* Pd<sub>4</sub>Cu<sub>5</sub>Si (P-1, no. 2): r²SCAN unscreened free-carrier plasma energy ħω_p 5.37 eV, minimum unscreened plasma energy over polarizations 4.45 eV, plasmonic figure of merit −ε′/ε″ at 633 nm 0.55, solar absorptance α<sub>s</sub> (opaque) 33 %, visible light transmission (VLT) through a 10 nm film 27 %, hyperbolic bandwidth 0.00 eV
* Zr2PbGeS6Se2 (Cm), at 3 GPa: PBEsol0 calculated E<sub>g</sub> (direct) 1.784 eV
* P6/mmm BaAg<sub>5</sub>(0001) on top of P-4m2 AlInP<sub>2</sub>(100) [zincblende (110)]: r2SCAN+rVV10 with HSE06 band edges (remark: this method failed a lab check: a barrier's change between two metals on one substrate) n-type Schottky barrier 1.07 eV, p-type Schottky barrier 1.12 eV
* Cd2ZnSTe2 (Cm): PET-OMAD-S (machine-learned potential) enthalpy of formation -0.47 eV per atom
* Ba3Sr4Ca2 (C2/m): r²SCAN net magnetic moment μ 0.00 Bohr magnetons per atom
* K4ZnBi2 (C2221): r2SCAN+rVV10 DOS effective mass m<sub>d</sub>* of the conduction band 0.17 mₑ, effective DOS N<sub>c</sub> (T = 300 K) 1.8e+18 cm^-3, energy offset of the second conduction band from the first 0.94 eV, hole effective mass 1.9 mₑ, DOS effective mass m*<sub>DOS</sub> (holes) 5.3 mₑ, N<sub>V</sub> (300 K) 3.1e+20 cm^-3
* dimanganese boride (I4/mcm, no. 140): GGA-PBEsol density of electronic states g(E) within roughly 0.2 eV on either side of the Fermi level 0.803 states/eV per atom
* SrCuSF (P4/nmm, no. 129): r2SCAN+D4 calculated E<sub>gap</sub> 2.10 eV [lab value: band gap 3.1 eV]
* BiSn<sub>5</sub>Te<sub>4</sub> (I4/mmm, no. 139): r2SCAN+rVV10 closest Bi–Sn contact distance 3.14 Å, closest Sn–Te contact distance 3.14 Å
* Sr<sub>2</sub>MgIr<sub>4</sub>Sn<sub>3</sub> (P-4m2, no. 115): r²SCAN ρλ figure of merit along the worst transport axis 24.9 ×10⁻¹⁶ Ω m²
* Ni<sub>2</sub>Si(P<sub>2</sub>O<sub>7</sub>)<sub>2</sub>(001) (C2/c, no. 15), O termination above O and P, from the bulk band edges: HSE conduction band minimum below the vacuum level 4.68 eV
* MgP<sub>2</sub> (P4<sub>3</sub>2<sub>1</sub>2, no. 96), O at the P position, site 8b at 0.2 0.72 0.44: r2SCAN with HSE06 band edges donor level (+1/0) above E<sub>v</sub> 1.05 eV, donor level (+1/0) below E<sub>c</sub> 1.11 eV, acceptor level (0/−1) above E<sub>v</sub> 1.35 eV, acceptor level (0/−1) below E<sub>c</sub> 0.80 eV
* P6/mmm La<sub>10</sub>Si<sub>8</sub>O<sub>3</sub>(10-10) grown on I4<sub>1</sub>/amd Mo<sub>2</sub>N(101): r2SCAN+rVV10 shortest interfacial contact distance 2.46 Å, ΔΦ (film relative to the substrate) -0.591 eV
* KSnVCl<sub>6</sub> (P312, no. 149): r2SCAN+U+rVV10 size of the spin moment per vanadium atom with spin-orbit interaction included 1.80 μ_B, total spin moment M<sub>spin</sub> with spin–orbit coupling (SOC) 2.00 μB per formula unit
* YRuGa (Pnma): r²SCAN unscreened free-carrier plasma energy ħω_p 3.20 eV, minimum unscreened plasma energy over polarizations 2.56 eV, first (lowest) plasmon energy 16.06 eV, plasmonic figure of merit −ε′/ε″ at 633 nm 0.09, solar absorptance α<sub>s</sub> (opaque) 43 %, visible light transmission (VLT) through a 10 nm film 25 %
* Cu<sub>2</sub>SiTe<sub>3</sub> (Imm2, no. 44): r²SCAN bulk modulus B 58 GPa